Q: What does r2SCAN give for Ta$_{2}$O$_{5}$ [C2/m, #12]?
A: The cell volume per atom is 13.8 Å³/atom.
Experimentally, Ta2O5 (Pmmm) has a volume of 12.73 Å³/atom (diffraction).

Task: estimate the r2SCAN result for GaNi$_{3}$V$_{2}$ [Cmmm, #65].
Answer: cell volume per atom 12.1 Å³/atom

Q: What does r2SCAN+U give for BaTi8O16 [P-1]?
A: The cell volume per atom is 12.3 Å³/atom.

Q: What does r2SCAN give for AgAlGeO4 [I-4]?
A: The cell volume per atom is 14.3 Å³/atom.

Task: estimate the r2SCAN result for Ga$_{4}$Rh$_{5}$Ba$_{2}$ [Fmmm, #69].
Answer: cell volume per atom 19.8 Å³/atom

Q: What does optB86b-vdW give for Hg$_{3}$Tl$_{2}$Se$_{4}$ [C2/c, #15]?
A: The cell volume per atom is 28.1 Å³/atom.
Experiment gives it a volume of 27.26 Å³/atom (293 K, diffraction).

Q: What does r2SCAN give for NiCu$_{3}$Se$_{4}$ [I$\bar{4}$2m, #121]?
A: The cell volume per atom is 19.9 Å³/atom.

Task: estimate the r2SCAN result for Sr4Ti3GeO12 [R-3m].
Answer: cell volume per atom 11.7 Å³/atom

Q: What does r2SCAN+rVV10 give for GaScLi$_{2}$Br$_{6}$ [R3, #146]?
A: The cell volume per atom is 26.4 Å³/atom.

Task: estimate the r2SCAN result for PtPd$_{4}$Zr [Cmmm, #65].
Answer: cell volume per atom 15.8 Å³/atom

Task: estimate the vdW-DF2 result for Pd$_{5}$Sr [P6/mmm, #191].
Answer: cell volume per atom 20.9 Å³/atom
Measurements on it find a volume of 18.66 Å³/atom (diffraction).

Task: estimate the r2SCAN result for Mn3Co4Zn [R-3m].
Answer: cell volume per atom 11.7 Å³/atom

Q: What does r2SCAN give for YNi4As2 [P42/mnm]?
A: The cell volume per atom is 13.9 Å³/atom.

Task: estimate the SevenNet-l3i5 (machine-learned potential) result for Mg$_{2}$GeO$_{4}$ [R$\bar{3}$, #148].
Answer: cell volume per atom 13.8 Å³/atom
Experiment gives Mg2GeO4 (Fd-3m) a volume of 10.01 Å³/atom (diffraction).

Q: What does LDA give for SnPb$_{3}$SeTe$_{3}$ [P4/mmm, #123]?
A: The cell volume per atom is 30.5 Å³/atom.

Q: What does r2SCAN give for Al$_{3}$Nb$_{12}$Ti [Pmmm, #47]?
A: The cell volume per atom is 17.5 Å³/atom.

Task: estimate the r2SCAN result for Pt$_{3}$Ni$_{3}$Cu$_{2}$Rh$_{2}$Ta$_{2}$ [R3m, #160] (superlattice with a 2 + 2 repeat).
Answer: cell volume per atom 13.9 Å³/atom

Task: estimate the SevenNet-l3i5+D3(BJ) (machine-learned potential) result for Ti$_{2}$SiGeO$_{8}$ [I$\bar{4}$m2, #119].
Answer: cell volume per atom 10.2 Å³/atom

Q: What does r2SCAN give for Cd2GeSiBi4 [I-4] (at 3 GPa)?
A: The cell volume per atom is 32.1 Å³/atom.

Q: What does r2SCANh give for NdPaO4 [R-3m]?
A: The cell volume per atom is 13.7 Å³/atom.

Q: What does r2SCAN give for Pt$_{3}$CoY$_{2}$Ge$_{4}$ [P$\bar{4}$m2, #115]?
A: The cell volume per atom is 17.9 Å³/atom.

Q: What does r2SCAN give for Mn9Si7N16 [P-4]?
A: The cell volume per atom is 10.6 Å³/atom.

Task: estimate the r2SCAN result for Nb$_{2}$La$_{5}$O$_{12}$ [C2/m, #12] (+2.25% uniaxial deformation along [100]).
Answer: cell volume per atom 15.7 Å³/atom

Q: What does optB88-vdW give for TaLuN$_{2}$ [P6$_{3}$/mmc, #194]?
A: The cell volume per atom is 11.8 Å³/atom.

Task: estimate the PBEsol result for NbSiC$_{2}$ [P6$_{3}$mc, #186].
Answer: cell volume per atom 12.1 Å³/atom

Task: estimate the rVV10+U result for ZnPb$_{2}$O$_{2}$Br$_{2}$ [C2/m, #12].
Answer: cell volume per atom 22.2 Å³/atom

Task: estimate the r2SCAN+rVV10 result for Ti$_{2}$Mg$_{2}$SrO$_{7}$ [Imm2, #44].
Answer: cell volume per atom 11.0 Å³/atom

Q: What does r2SCAN give for α-AlLi$_{5}$O$_{4}$?
A: The cell volume per atom is 9.2 Å³/atom.
As measured, AlLi5O4 (Pmmn) has a volume of 9.36 Å³/atom (diffraction).

Q: What does r2SCAN give for Ca2YCu [P4mm]?
A: The cell volume per atom is 30.5 Å³/atom.

Q: What does BEEF-vdW give for LiO$_{2}$Cl [Cmcm, #63]?
A: The cell volume per atom is 15.7 Å³/atom.
Experimentally, LiO2Cl (P42/ncm) has a volume of 14.35 Å³/atom (293 K, diffraction).

Q: What does r2SCAN give for La12Co6Sn [Im-3]?
A: The cell volume per atom is 27.9 Å³/atom.

Q: What does r2SCAN+rVV10 give for GaScCs$_{2}$Te$_{4}$ [Fddd, #70]?
A: The cell volume per atom is 41.9 Å³/atom.